| compound | space group | case | functional | remark | result | lab value |
|---|---|---|---|---|---|---|
| LaPdO3 | R-3c | - | DFT-r2SCAN | - | volume scaling exponent of the magnetic moment 0.73; bulk modulus (K) 173 GPa | - |
| TiPdAuAl | F-43m | - | DFT-r2SCAN | - | density of electronic states at ε<sub>F</sub> 0.56 per eV per atom | - |
| GdCdTiSbO<sub>7</sub> | Imma | - | r2SCAN shifted to the HSE06 gap | - | zero-frequency electronic refractive index 2.08; high-frequency dielectric constant 4.31; n(589 nm) 2.13; Δn (long-wavelength limit) 0.031; refractive-index anisotropy at 589 nm 0.035; reciprocal dispersive power 29 | - |
| Ia-3 Pr2O3(110) on Fd-3m ZnGa2O4(110) | - | - | r2SCAN+rVV10 | - | interface separation energy 1.99 J/m²; shortest film–substrate distance 1.85 angstrom; interface dipole -2.44 eV | - |
| Ba<sub>6</sub>TeSe<sub>2</sub>S<sub>3</sub> | C2/m | - | r2SCAN+SOC | - | undoped electrical conductivity over relaxation time at 900 K 4.4e-05 ×10¹⁸ per Ω m s | - |
| Rh<sub>8</sub>InSb<sub>2</sub> | Immm | - | DFT-r2SCAN | - | electric field gradient V<sub>zz</sub> at In -0.50 ×10²¹ V/m²; (V<sub>xx</sub> − V<sub>yy</sub>)/V<sub>zz</sub> at the In site 0.36; size of the In NMR quadrupolar coupling C<sub>Q</sub> 9.28 MHz; maximum indium nuclear quadrupole resonance (NQR) frequency 1.53 MHz; electric field gradient V<sub>zz</sub> at Sb -4.70 ×10²¹ V/m²; (V<sub>xx</sub> − V<sub>yy</sub>)/V<sub>zz</sub> at the Sb site 0.37 | - |
| Ba2TeO5 | C2/c | - | DFT-r2SCAN | elastically unstable | density 6.27 g/cm3 | - |
| Y<sub>2</sub>MnPdO<sub>6</sub> | P2<sub>1</sub>/c | - | r2SCAN+U | - | mean atoms-in-molecules (AIM) charge on Y 2.25 e; mean atoms-in-molecules (AIM) charge on Mn 1.94 e; mean atoms-in-molecules (AIM) charge on Pd 1.06 e; mean atoms-in-molecules (AIM) charge on O -1.25 e | - |
| AlB2-type VB<sub>2</sub> | - | - | DFT-r2SCAN | - | reflectivity for light of wavelength 450 nm 50 %; reflectivity for light of wavelength 550 nm 47 %; reflectivity for light of wavelength 633 nm 60 %; reflectivity for light of wavelength 650 nm 63 % | - |
| Fe7Ni | P2/m | - | EAM (force field) | - | modulus of rigidity (Hill average) 72.67 GPa; VRH Young's modulus 190.1 GPa; ν<sub>VRH</sub> 0.308; isotropic aggregate V<sub>P</sub> 5.733 km/s; isotropic aggregate V<sub>S</sub> 3.020 km/s; Debye characteristic temperature from elastic data 442.6 K | - |
| PbIBr | Pnma | oxygen replacing bromine (O<sub>Br</sub>) | DFT-HSE06 | - | E(+/-) - E<sub>VBM</sub> 0.81 eV; E<sub>CBM</sub> - E(+/-) 2.45 eV | - |
| MgCrO<sub>4</sub> | Cmcm | magnesium vacancy (V<sub>Mg</sub>), in equilibrium with the host's decomposition products | r2SCAN with HSE06 band edges | further charges may be stable | formation energy at the VBM for charge state +2 4.14 eV; formation energy at the VBM for charge state +1 4.50 eV; formation energy at the VBM for charge state -1 6.36 eV; formation energy at the VBM for charge state -2 7.93 eV | - |
| La<sub>5</sub>P<sub>4</sub>S | I4/mmm | - | r2SCAN+rVV10 | - | Bader volume averaged over La sites 22.4 Å³; Bader volume averaged over P sites 32.5 Å³; Bader volume averaged over S sites 29.7 Å³ | - |
| sinoite (Si<sub>2</sub>N<sub>2</sub>O) | - | boron replacing silicon (B<sub>Si</sub>) | DFT-r2SCAN | - | E(+/0) - E<sub>VBM</sub> -0.18 eV; E(0/-) - E<sub>VBM</sub> 0.60 eV | - |
| CaLaPdZn2 | Imm2 | - | DFT-HSE06 | - | lowest optical phonon frequency at Γ (imaginary shown as negative) 71.89 cm-1 | - |
| SrSc<sub>2</sub>TiO<sub>6</sub> | P-3m1 | at the lattice parameters of SrSc<sub>2</sub>HfO<sub>6</sub> | DFT-HSE06 | - | computed band-gap energy 3.15 eV | - |
| TaO | R-3m | pressure: 4 GPa | MACE-MPA-0 (machine-learned potential) | - | average volume per atom 11.3 A^3/atom | TaO (Fm-3m) at ambient pressure: volume = 10.50 Å³/atom (diffraction) |
| Hf<sub>3</sub>BN<sub>5</sub> | Pnma | - | r2SCAN+rVV10 | - | average volume per atom 11.3 A^3/atom | - |
| Ba<sub>5</sub>P<sub>2</sub>O<sub>2</sub> | Ima2 | electrons | r2SCAN+SOC | - | peak τ-scaled power factor σS²/τ at 300 K 4.4 ×10¹⁰ W/(m K² s); peak τ-scaled power factor σS²/τ at 600 K 12 ×10¹⁰ W/(m K² s); peak τ-scaled power factor σS²/τ at 900 K 20 ×10¹⁰ W/(m K² s) | - |
| CoAs<sub>2</sub>O<sub>6</sub> | P-31m | (10-11) surface plane, 9.1 Å thick | EV93 | not the ground state | highest spin magnetic moment among all atomic sites 2.678 μ_B | - |
| Mg<sub>3</sub>Ag<sub>4</sub>Ga | I4/mmm | - | DFT-r2SCAN | - | heat of formation -0.17 eV/atom | - |
| RaAuSF | P4/nmm | - | HSE12s | - | average volume per atom 22.1 A^3/atom | - |
| Ni<sub>2</sub>Pt<sub>4</sub>Cu<sub>3</sub> | C2/m | - | DFT-r2SCAN | - | bulk elastic modulus 212 GPa | - |
| Sc4GeC2S | P-6m2 | - | DFT-r2SCAN | - | 2p-projected electron count per C site in the occupied bands 3.5; occupied C 2p band centre relative to E<sub>F</sub> -1.77 eV; 3p-projected electron count per S site in the occupied bands 4.8; occupied S 3p band centre relative to E<sub>F</sub> -3.86 eV | - |